HfMoP in P-62m
functional: r2SCAN
mass density: 10.83 g cm⁻³
E_hull (compound itself excluded from the hull): -76 meV atom⁻¹
atomization energy per atom: 6.16 eV/atom
total DOS at the Fermi energy: 0.33 per eV per atom

Co2KP2 in I4/mmm, No. 139
functional: r2SCAN
theoretical VBM–CBM gap: 0.00 eV

MnI2·2H2O in I-4m2, No. 119
functional: r2SCAN+rVV10
theoretical minimum vertical gap between the valence and conduction bands: 3.25 eV

Co2FeMn in P2/m, No. 10, +2.4% (010) biaxial strain
functional: LDA
D(E) averaged from about 0.2 eV below to about 0.2 eV above EF: 0.933 states/eV per atom
⟨vF⟩: 2.861 10⁵ m/s
spin polarization near the Fermi level: -11.62 %
largest single-site spin moment (m_max): 2.841 Bohr magnetons

MnRbS2 in C2/m, No. 12
functional: PBE
magnetic moment: 0.00 μB per atom

InGa2P3 in I-4m2
functional: PBEsol
remark: without LO-TO splitting
highest optical phonon frequency at Γ: 356 cm^-1

AuClHgS in P2_1/m, No. 11
functional: r2SCAN+D3
mass density: 7.56 g cm⁻³
E_hull (compound itself excluded from the hull): 52 meV atom⁻¹

Ga2SSe in R3m, No. 160, 2D sheet, 2 monolayers
functional: PBE+D3(BJ)
cleavage energy Ecl: 0.31 J m⁻²

O8Sn3W in Immm, No. 71
functional: LAK
remark: doubtful: it includes the strain energy of another functional's geometry
formation energy: -1.97 eV/atom

Al2CaGe2 in P-3m1, No. 164
functional: PBEsol
lattice parameter along the a axis: 4.166 Å
c-axis lattice parameter: 7.031 Å
mass density: 3.761 g cm⁻³
mean nearest-neighbor separation: 2.629 Å
expt.: a = 4.175, c = 7.173 Å (powder, X-ray diffraction)

LaReCN2 in P4/mmm
functional: r2SCAN
mass density: 9.59 g cm⁻³
E_hull (compound itself excluded from the hull): 439 meV atom⁻¹
atomization energy per atom: 6.14 eV/atom
total DOS at the Fermi energy: 0.34 per eV per atom

Cs2GaNaSb2 in Ibam, No. 72
functional: r2SCAN
ε∞: 7.28

Bi3Pt2Rh in P3m1, No. 156
functional: r2SCAN+D4
mass density: 13.33 g cm⁻³
E_hull (compound itself excluded from the hull): 137 meV atom⁻¹
total DOS at the Fermi energy: 0.56 per eV per atom

AgSTeY in Pmm2, No. 25, (001) plane strained biaxially by +2%, remaining dimensions unchanged
functional: GLLB-SC
hole conductivity effective mass (directional harmonic mean): 0.636 m₀

wurtzite LiF in P63mc
functional: HSE06, on the structure from r2SCAN, of the electrons alone
index of refraction calculated with HSE06: 1.339
Δn (HSE06): 0.004
expt.: LiF (Fm-3m): refractive index = 1.3943 (single crystal, at 589 nm)

B2 GaRu in Pm-3m, No. 221
functional: r2SCAN
bulk resistivity at room temperature: 10.6 μΩ cm

BeMgSe2 in I-42d, No. 122
functional: HSE06
theoretical minimum vertical gap between the valence and conduction bands: 3.65 eV

N2ThZn in R-3m, No. 166
functional: r2SCAN+rVV10
remark: without LO-TO splitting
highest optical phonon frequency at Γ: 748 cm^-1

AlGaN2 in P3m1, No. 156, +1.2% (0001) biaxial strain
functional: HSE06@PBE
theoretical VBM–CBM gap: 4.05 eV

GdPdPt in Pnma, No. 62
functional: r2SCAN
remark: the magnetic order is undecided
maximum on-site magnetic moment: 7.03 Bohr magnetons
μ0M: 0.00 T
absolute spin polarisation at the Fermi level: 0.0 %
ferromagnetic stabilization energy relative to the lowest competing magnetic order: -2 meV per magnetic atom

sodium azide in R-3m, No. 166
functional: SevenNet-l3i5+D3(BJ) (machine-learned potential)
remark: without LO-TO splitting
highest optical phonon frequency at Γ: 2211 cm^-1

alpha-germanium monotelluride, +2% (11-20) biaxial strain
functional: LDA
minimum optical phonon frequency ω_min at the Γ point (imaginary modes negative): 73.52 cm^-1

KAg3Te2 in P321
functional: r2SCAN+rVV10
mass density: 5.72 g cm⁻³
E_hull (compound itself excluded from the hull): 79 meV atom⁻¹
atomization energy per atom: 2.93 eV/atom

AsClF4 in Pmmn, No. 59
functional: rev-vdW-DF2
mass density: 2.71 g cm⁻³
E_hull (compound itself excluded from the hull): 31 meV atom⁻¹